Calculated properties

We ran DFT (r2SCAN) on Ru (space group P63/mmc) and found that its superconducting gap is 1.6 meV, its gap spread is 34 %, its London penetration depth is 32 nm, its coherence length is 41 nm, its Sommerfeld coefficient with phonon enhancement is 4.7 mJ/(K² mol of formula units) and its states of both spins at Fermi level is 1.05 per eV per atom. Experiment gives Ru (A3, P63/mmc) a Sommerfeld coefficient of 2.8 mJ/(mol K²).

When Ti4FeRh (space group P4/mmm) is calculated with DFT (r2SCAN), the energy above hull is 41 meV/atom, the cohesive energy is 5.18 eV/atom, the states at Fermi level is 0.71 per eV per atom, the unenhanced Sommerfeld coefficient is 10.02 mJ/(mol K²) and the density is 6.60 g/cm³.

When PtCuO4 (space group I41md) is calculated with PBEsol+DMFT, the electronic heat capacity coefficient γ is 11.676 mJ/(mol K²).

We ran PBEsol+DMFT on FeIr5 (space group Cmmm) (+1.2% [100] uniaxial strain) and found that its electronic heat capacity coefficient γ is 24.768 mJ/(mol K²).

We ran PET-MAD, harmonic, at constant volume, on a structure that the potential relaxed and DFT didn't on Sb3S4 (space group C2/m) and found that its harmonic heat capacity at 298 K by a learned potential is 163.8 J/(mol K).

We ran PBEsol+DMFT on Ni5AuSn6 (space group R-3) (ε_biax = -2.25% in the (0001) plane, all other strains zero) and found that its electronic heat capacity coefficient γ is 14.58 mJ/(mol K²).

We ran DFT (r2SCAN) on Ra2ScReO6 (space group Fm-3m) and found that its energy above hull is 0.0 meV/atom, its cohesive energy is 6.00 eV/atom, its states at Fermi level is 0.41 per eV per atom, its unenhanced Sommerfeld coefficient is 9.7 mJ/(mol K²), its density is 9.17 g/cm³ and its formation energy with spin-orbit coupling is -2.842 eV/atom.

When ZrRu5Al4 (space group P4/mmm) is calculated with DFT (r2SCAN), the energy above hull is 45 meV/atom, the cohesive energy is 5.84 eV/atom, the states at Fermi level is 0.75 per eV per atom, the unenhanced Sommerfeld coefficient is 17.6 mJ/(mol K²) and the density is 8.29 g/cm³.

When HfZrMoAu (space group P4mm) is calculated with DFT (r2SCAN), the energy above hull is 12 meV/atom, the cohesive energy is 5.65 eV/atom, the states at Fermi level is 0.73 per eV per atom, the unenhanced Sommerfeld coefficient is 6.92 mJ/(mol K²), the density is 12.32 g/cm³ and the formation energy with spin-orbit coupling is -0.391 eV/atom.

We ran PBEsol+DMFT at 600 K with a fixed double counting on C54 TiGe2 (space group Fddd) and found that its magnetic ions' share of the states at the poorer edge of the gap by DMFT, taken as 0 if there is no gap or a wide band sets it is 0.00 % and its electronic heat capacity coefficient by DMFT is 3 mJ/(mol K²).

When HfGaAl (space group Imma) is calculated with DFT (r2SCAN), the energy above hull is 27 meV/atom, the cohesive energy is 4.75 eV/atom, the states at Fermi level is 0.21 per eV per atom, the unenhanced Sommerfeld coefficient is 1.50 mJ/(mol K²), the density is 9.11 g/cm³ and the formation energy with spin-orbit coupling is -0.488 eV/atom.

When wurtzite ZnTe (space group P63mc) is calculated with r2SCAN+rVV10, the volume at 300 K is 28.36 Å³/atom, the density at 300 K is 5.65 g/cm³, the static bulk modulus is 52 GPa, the bulk modulus at 0 K is 51 GPa, the bulk modulus at 300 K is 50 GPa and the heat capacity at constant pressure at 300 K is 48.4 J/(mol K). As measured, it has a volume of 27.59 Å³/atom (diffraction). As measured, ZnTe (F-43m) has a heat capacity of 49.48 J/(mol K) (298 K, from fit to measured heat capacities, calorimetry). As measured, ZnTe (cubic ZnS type, F-43m) has a bulk modulus of 51 GPa (mean cation polyhedral modulus, equals crystal's by symmetry). As measured, ZnTe (zincblende, F-43m) has a density of 5.7 g/cm³.